| compound | space group | case | method | remark | result | observed |
|---|---|---|---|---|---|---|
| CdS$_{2}$Sb$_{2}$Se$_{2}$ | R$\bar{3}$m | - | r²SCAN+D4 | - | incompressibility 38 GPa | - |
| Zn3Sn2Se5 | I4/mmm | - | PET-OMat-S (machine-learned potential) | without LO-TO splitting | highest phonon wavenumber at q = 0 (without LO–TO splitting) 175 cm⁻¹ | - |
| LiS$_{2}$Y | R$\bar{3}$m | - | MACE-MPA-0+D3(BJ) (machine-learned potential) | - | volume per atom 19.4 Å^3/atom | - |
| Hf$_{2}$Ir$_{3}$Y$_{2}$ | R$\bar{3}$m | - | HSE06 | - | calculated bandgap 0.00 eV | - |
| Sn2Se3 | R-3c | - | r²SCAN+rVV10 | - | Re(ε) at 633 nm 11; dielectric loss factor ε″ at 633 nm wavelength 9.5 | - |
| Y3ScS6 | R-3 | - | r2SCAN | - | VB1–VB2 splitting 0.00 eV | - |
| Na2PbTeO6 | Pnn2 | - | r2SCAN | - | electron band mass 0.42 m_e | - |
| tantalum (Ta) | P6$_{3}$/mmc | - | r2SCAN | - | volume per atom 18.6 Å^3/atom | Ta (P-421m): volume 18.44 Å³/atom (295 K, diffraction) |
| Al$_{2}$Co$_{2}$CuHfIr$_{2}$ | P$\bar{4}$m2 | - | PBEsol | - | ΔH$_{f}$ -0.56 eV/atom | - |
| NaO$_{5}$TiU | C2/c | - | r²SCAN+U | - | density-of-states mass of conduction electrons 7.0 m_e; effective conduction band density of states (300 K) 4.7e+20 cm^-3; gap to the next-higher conduction band in the same spin channel 0.01 eV; m*$_{DOS}$,h 42 m_e; effective valence band density of states (300 K) 6.9e+21 cm^-3; valence-band separation E$_{v1}$ − E$_{v2}$ within the VBM spin channel 1.31 eV | - |
| CrMnAs | F-43m | - | r2SCAN | - | volume per atom 16.4 Å^3/atom | - |
| Ba$_{2}$Bi$_{3}$LiPd$_{4}$ | P$\bar{4}$m2 | - | r²SCAN+rVV10 | - | abs(C$_{Q}$) for Ba 16.9 MHz; highest-frequency Ba NQR line 9.54 MHz | - |
| FePd$_{4}$ | I4/m | - | r2SCAN | - | density of states within about 0.2 eV of the Fermi energy 0.848 states/eV per atom; spin polarization ratio near the Fermi energy -72.02 %; largest on-site spin moment 3.477 μB | - |
| film of Ni$_{3}$Se$_{2}$(01$\bar{1}$2) on MgB$_{7}$(010) | - | - | r²SCAN+rVV10 with HSE06 band edges | this method failed a lab check: a barrier's change between two metals on one substrate | Schottky barrier to the conduction band 1.65 eV; Schottky barrier to the valence band 0.499 eV | - |
| ZrW2O8 | P213 | holes | r²SCAN with spin–orbit coupling | The holes are so heavy that they may hop rather than move in bands, which the calculation assumes | thermoelectric power at 900 K and a carrier density of 1e+18 cm⁻³ 817 μV/K; thermoelectric power at 900 K and a carrier density of 1e+19 cm⁻³ 618 μV/K; thermoelectric power at 900 K and a carrier density of 1e+20 cm⁻³ 420 μV/K; thermoelectric power at 900 K and a carrier density of 1e+21 cm⁻³ 218 μV/K | - |
| LaMg$_{2}$ | P6/mmm | - | r2SCAN | - | density of electronic states at ε$_{F}$ 0.80 per eV per atom | - |